Crystal  Symmetry  Case  Method  Remark  Magnetic moment [Bohr magnetons per atom]  experimental value
RhGeSi₂As₃  P1, triclinic  -  r2SCAN+rVV10  -  0.00  -
U₂CN₂  P3̄m1, trigonal  -  r²SCAN  -  0.40  -
Na₃VO₃S  R3c, rhombohedral  -  r2SCAN+rVV10  -  0.00  -
IrO2Cl  Cmcm  -  r²SCAN  the magnetic order is undecided  0.07  -
Sr2InTaO6  I4/m  -  PBE  -  0.00  -
Zn₂PtO₄  P4₁22, tetragonal  -  HSE06  -  0.00  -
ordered USe₀.₅S₀.₅  R3̄m, rhombohedral  -  r²SCAN  -  0.00  -
KGaAsH  P3m1, trigonal  -  r²SCAN  -  0.00  -
ScAs  P6₃/mmc, hexagonal  -  PBE  -  0.00  -
Fr₂NaYF₆  Fm3̄m, cubic  -  HSE06  -  0.00  -
YCo₄B  P6/mmm, hexagonal  ferromagnetic configuration  r²SCAN  -  0.78  YCo4B (P6/mmm): net moment = 0.47 μB/atom (with saturation not fully attained at 9 T, at a low temperature, by magnetisation measurements, on a polycrystal)
IrSn4  Ccce  -  r²SCAN  -  0.00  -
K₄Mn₃F₁₁  P4mm, tetragonal  -  r2SCAN+U  -  0.22  -
FeHfTa₄O₁₃  Cm, monoclinic  -  PBE  -  0.21  -
K3PdH5  P4/mbm  -  PBE  -  0.00  -
Ba3Ca3SnBi2  P-62m  -  r2SCAN+rVV10  -  0.22  -
Na2ReO4Cl  P-4  -  r²SCAN  -  0.00  -
KLi₂NbO₄  P3₁21, trigonal  -  r2SCANh  -  0.00  -
SbBO₃  Cc, monoclinic  -  r2SCAN+D4  -  0.00  -
ZnGa₂P₄  P2₁/c, monoclinic  -  r²SCAN  -  0.00  -
LaTiO3F  Pnma  -  r²SCAN  -  0.00  -
SrCuSi  P6̄m2, hexagonal  -  r²SCAN  -  0.00  -
Ac₆NiMn₅O₁₈  P3̄, trigonal  -  r2SCAN+U  -  0.70  -
NaAuBi  P6̄m2, hexagonal  -  LDA  -  0.00  -